How well do first-principles methods describe delafossite CuAlO2 (R-3m)?

Lattice thermal conductivity at 300 K. Calculations give 60.87 W/(m K) with Boltzmann equation in PET-MAD, on a structure that the potential relaxed and DFT didn't, by the Boltzmann equation in a learned potential, 61.13 W/(m K) with Boltzmann equation in the hybrid HSE06, by the Boltzmann equation in HSE06, 61.1 W/(m K) with Boltzmann equation in the hybrid HSE06, 47.79 W/(m K) with PET-OMat-S (machine-learned potential), 65.29 W/(m K) with r²SCAN, 21.1 W/(m K) with Slack's formula on r2SCAN's elastic constants, 56.48 W/(m K) with PET-OMat-S+D3(BJ) (machine-learned potential), 61.6 W/(m K) with Boltzmann equation in r2SCAN+U, 47.56 W/(m K) with PET-OMAD-S (machine-learned potential), 61.3 W/(m K) with PET-MAD-S 1.6 (machine-learned potential), 17.8 W/(m K) with Slack's formula on r2SCAN+U's elastic constants, 58.4 W/(m K) with Boltzmann equation in PBEsol, 61.52 W/(m K) with Boltzmann equation in r2SCAN and 61.06 W/(m K) with GGA-PBEsol. In the lab it is 3.5 W/(m K) (thermal conductivity, delafossite, 298 K, bulk material).

Static dielectric constant. Calculations give 9.02 with r2SCAN+D3, 9.03 with r2SCAN+D4, 9.466 with DFT-LDA, 8.33 with HSEsol, 9.76 with revPBE, 8.44 with B3LYP, 9 with r²SCAN, 9.576 with GGA-PBE, 9.514 with GGA-PBEsol, 9.02 with r2SCAN+rVV10, 8.37 with PBE0, 9.79 with RPBE, 8.39 with HSE and 8.31 with HSE06+D3. Experiment gives 9.3 (single crystal, in the basal plane, infrared reflectance and fringe fit) and 5.5 (single crystal, along c, polarized infrared reflectance).

Thermal expansion at 300 K. Calculations give 6.367 10⁻⁶/K with GGA-PBEsol, 6.2 10⁻⁶/K with first-order quasi-harmonic phonons in HSE06 (with r2SCAN's k-mesh correction), 6.6 10⁻⁶/K with r²SCAN, 6.4 10⁻⁶/K with fully quasi-harmonic phonons in HSE06 (with r2SCAN's k-mesh correction), 7.258 10⁻⁶/K with GGA-PBE, 6.547 10⁻⁶/K with PET-OMAD-S (machine-learned potential) and 6.4 10⁻⁶/K with r2SCAN, quasi-harmonic to first order. In the lab it is 11 10⁻⁶/K (delafossite, along a) and 11.2 10⁻⁶/K (delafossite, along a, 298 to 1273 K).

Entropy at 300 K. Calculations give 67.08 J/(K mol CuAlO2) with GGA-PBE, 65.6 J/(K mol CuAlO2) with GGA-PBEsol, 63.72 J/(K mol CuAlO2) with r²SCAN and 67.84 J/(K mol CuAlO2) with PET-OMAD-S (machine-learned potential). Measurements give 67 J/(mol K) (standard entropy, 298 K).

Lattice constant a. Calculations give 2.818 Å with DFT-LDA, 2.851 Å with GGA-PBEsol, 2.882 Å with B3LYP, 2.84 Å with revPBE+D3, 2.855 Å with HSE, 2.821 Å with HSE06+D3, 2.912 Å with BLYP, 2.843 Å with r²SCAN, 2.836 Å with r2SCAN+rVV10, 2.91 Å with RPBE, 2.835 Å with r2SCAN+D4, 2.855 Å with PBE0, 2.831 Å with r2SCAN+D3 and 2.882 Å with GGA-PBE. Experiment gives 2.86 Å (delafossite, X-ray diffraction), 2.857 Å (delafossite), 2.864 Å (rhombohedral) and 2.861 Å (powder X-ray diffraction).